formula  space group  system  functional  remark  result  measured
trippkeite (copper(II) metaarsenite)  -  at 300 kelvin  r2SCAN meta-GGA  -  lattice thermal conductivity (a) 0.79 W/(m K); lattice thermal conductivity (b) 0.79 W/(m K); lattice thermal conductivity (c) 4.8 W/(m K)  -
cubic sodium dysprosium palladium oxide (NaDyPd6O8)  Pm-3, cubic  at 600 kelvin  r2SCAN meta-GGA  -  lattice thermal conductivity 5.4 W/(m K); isotopically pure lattice thermal conductivity 5.5 W/(m K); lattice thermal conductivity in 100 nm grains 4.0 W/(m K); lattice thermal diffusivity 1.7 mm²/s; isochoric heat capacity 3.27 MJ/(m³ K); heat capacity weighted anharmonic linewidth percent of frequency 3.6  -
cubic magnesium iron hydride (Mg2FeH6)  Fm-3m, cubic  at 300 kelvin  r2SCAN meta-GGA  -  lattice thermal conductivity 7.5 W/(m K); isotopically pure lattice thermal conductivity 7.6 W/(m K); lattice thermal conductivity in 100 nm grains 6.2 W/(m K); lattice thermal diffusivity 2.8 mm²/s; isochoric heat capacity 2.71 MJ/(m³ K); heat capacity weighted anharmonic linewidth percent of frequency 6.8  -
scheelite-type calcium molybdate  -  at 600 kelvin  r2SCAN meta-GGA  -  lattice thermal conductivity (a) 2.1 W/(m K); lattice thermal conductivity (b) 2.1 W/(m K); lattice thermal conductivity (c) 2.0 W/(m K)  -
monoclinic HfSeS  P2_1/m, monoclinic  at 300 kelvin  r2SCAN+rVV10  -  lattice thermal conductivity 9.2 W/(m K); isotopically pure lattice thermal conductivity 9.3 W/(m K); lattice thermal conductivity in 100 nm grains 4.9 W/(m K); lattice thermal diffusivity 5.7 mm²/s; isochoric heat capacity 1.61 MJ/(m³ K); heat capacity weighted anharmonic linewidth percent of frequency 3.3  -
tetragonal sodium gadolinium oxide (NaGdO2)  I4_1/amd, tetragonal  at 300 kelvin  r2SCAN meta-GGA  -  lattice thermal conductivity (a) 6.6 W/(m K); lattice thermal conductivity (b) 6.6 W/(m K); lattice thermal conductivity (c) 5.6 W/(m K)  -
rhombohedral bismuth magnesium iron oxide (BiMg2FeO6)  R3, rhombohedral  at 300 kelvin  r2SCAN+U  -  lattice thermal conductivity 8.8 W/(m K); isotopically pure lattice thermal conductivity 8.9 W/(m K); lattice thermal conductivity in 100 nm grains 4.5 W/(m K); lattice thermal diffusivity 3.1 mm²/s; isochoric heat capacity 2.86 MJ/(m³ K); heat capacity weighted anharmonic linewidth percent of frequency 1.4  -
hexagonal zirconium diselenide (ZrSe2)  P6_3mc, hexagonal  at 600 kelvin  r2SCAN+rVV10  -  lattice thermal conductivity 3.2 W/(m K); isotopically pure lattice thermal conductivity 3.2 W/(m K); lattice thermal conductivity in 100 nm grains 2.4 W/(m K); lattice thermal diffusivity 2.0 mm²/s; isochoric heat capacity 1.57 MJ/(m³ K); heat capacity weighted anharmonic linewidth percent of frequency 5.0  -
rhombohedral rubidium thulium oxide (RbTmO2)  R-3m, rhombohedral  at 300 kelvin  r2SCAN meta-GGA  -  lattice thermal conductivity 9.3 W/(m K); isotopically pure lattice thermal conductivity 9.3 W/(m K); lattice thermal conductivity in 100 nm grains 6.9 W/(m K); lattice thermal diffusivity 4.2 mm²/s; isochoric heat capacity 2.20 MJ/(m³ K); heat capacity weighted anharmonic linewidth percent of frequency 1.7  -
Mg6ZnCoO8  P4/mmm  at 300 K  r2SCAN+U  -  lattice thermal conductivity (a) 27 W/(m K); lattice thermal conductivity (b) 27 W/(m K); lattice thermal conductivity (c) 21 W/(m K)  -
orthorhombic yttrium(III) telluride (Y2Te3)  Fddd, orthorhombic  at 300 kelvin  r2SCAN+rVV10  -  lattice thermal conductivity 2.9 W/(m K); isotopically pure lattice thermal conductivity 2.9 W/(m K); lattice thermal conductivity in 100 nm grains 1.6 W/(m K); lattice thermal diffusivity 2.5 mm²/s; isochoric heat capacity 1.16 MJ/(m³ K); heat capacity weighted anharmonic linewidth percent of frequency 0.98  -
tetragonal Li12Na3CsGe4O16  I4/m, tetragonal  at 300 kelvin  r2SCAN meta-GGA  -  lattice thermal conductivity (a) 1.2 W/(m K); lattice thermal conductivity (b) 1.2 W/(m K); lattice thermal conductivity (c) 1.6 W/(m K)  -
triclinic SrSi7P10  P1, triclinic  at 300 kelvin  r2SCAN meta-GGA  -  lattice thermal conductivity 1.8 W/(m K); isotopically pure lattice thermal conductivity 1.8 W/(m K); lattice thermal conductivity in 100 nm grains 1.5 W/(m K); lattice thermal diffusivity 1.1 mm²/s; isochoric heat capacity 1.67 MJ/(m³ K); heat capacity weighted anharmonic linewidth percent of frequency 1.7  -
defect chalcopyrite zinc indium telluride  -  at 300 kelvin  r2SCAN+rVV10  -  lattice thermal conductivity 3.5 W/(m K); isotopically pure lattice thermal conductivity 3.6 W/(m K); lattice thermal conductivity in 100 nm grains 2.1 W/(m K); lattice thermal diffusivity 2.9 mm²/s; isochoric heat capacity 1.20 MJ/(m³ K); heat capacity weighted anharmonic linewidth percent of frequency 1.0  thermal conductivity = 2.1 W/(m K) (300 K)
SrGeOS  Pbcm  at 300 K  r2SCAN meta-GGA  -  lattice thermal conductivity 5.3 W/(m K); isotopically pure lattice thermal conductivity 5.3 W/(m K); lattice thermal conductivity in 100 nm grains 3.4 W/(m K); lattice thermal diffusivity 3.1 mm²/s; isochoric heat capacity 1.69 MJ/(m³ K); heat capacity weighted anharmonic linewidth percent of frequency 2.0  -
WOBr4  I4  at 600 K  r2SCAN+rVV10  -  lattice thermal conductivity (a) 0.42 W/(m K); lattice thermal conductivity (b) 0.42 W/(m K); lattice thermal conductivity (c) 3.0 W/(m K)  -
rhombohedral barium scandium oxide (Ba3Sc4O9)  R-3, rhombohedral  at 300 kelvin  r2SCAN meta-GGA  -  lattice thermal conductivity 2.6 W/(m K); isotopically pure lattice thermal conductivity 2.6 W/(m K); lattice thermal conductivity in 100 nm grains 2.3 W/(m K); lattice thermal diffusivity 1.1 mm²/s; isochoric heat capacity 2.36 MJ/(m³ K); heat capacity weighted anharmonic linewidth percent of frequency 4.1  -
monoclinic silver bismuth oxide (AgBiO2)  P2_1/m, monoclinic  at 300 kelvin  r2SCAN+rVV10  -  lattice thermal conductivity (a) 1.2 W/(m K); lattice thermal conductivity (b) 5.7 W/(m K); lattice thermal conductivity (c) 3.8 W/(m K)  -
monoclinic gallium aluminum nitride (Ga3AlN4)  Pm, monoclinic  at 300 kelvin  r2SCAN meta-GGA  -  lattice thermal conductivity (a) 130 W/(m K); lattice thermal conductivity (b) 160 W/(m K); lattice thermal conductivity (c) 130 W/(m K)  -
BaZnTiSe4  P4/nbm  at 300 K  r2SCAN+rVV10  -  lattice thermal conductivity 1.9 W/(m K); isotopically pure lattice thermal conductivity 1.9 W/(m K); lattice thermal conductivity in 100 nm grains 1.4 W/(m K); lattice thermal diffusivity 1.4 mm²/s; isochoric heat capacity 1.34 MJ/(m³ K); heat capacity weighted anharmonic linewidth percent of frequency 2.1  -
monoclinic strontium bismuth copper selenide (SrBiCuSe3)  P2_1/m, monoclinic  at 300 kelvin  r2SCAN+rVV10  -  lattice thermal conductivity (a) 0.91 W/(m K); lattice thermal conductivity (b) 1.5 W/(m K); lattice thermal conductivity (c) 0.74 W/(m K)  -
hexagonal silver copper scandium oxide (AgCuSc2O4)  P-6m2, hexagonal  at 600 kelvin  r2SCAN meta-GGA  -  lattice thermal conductivity (a) 7.8 W/(m K); lattice thermal conductivity (b) 7.8 W/(m K); lattice thermal conductivity (c) 10 W/(m K)  -
L10 IrMn  -  at 600 kelvin  r2SCAN meta-GGA  metallic, and in good metals electrons carry most of the heat; by PBEsol, their part is 78 W/(m K) at 300 K; the lattice part leaves out scattering by electrons, so may be too high  lattice thermal conductivity (a) 8.6 W/(m K); lattice thermal conductivity (b) 8.6 W/(m K); lattice thermal conductivity (c) 6.9 W/(m K)  -
triclinic AgCuSe2O8  P-1, triclinic  at 300 kelvin  r2SCAN meta-GGA  -  lattice thermal conductivity 2.8 W/(m K); isotopically pure lattice thermal conductivity 2.8 W/(m K); lattice thermal conductivity in 100 nm grains 2.2 W/(m K); lattice thermal diffusivity 1.2 mm²/s; isochoric heat capacity 2.34 MJ/(m³ K); heat capacity weighted anharmonic linewidth percent of frequency 3.4  -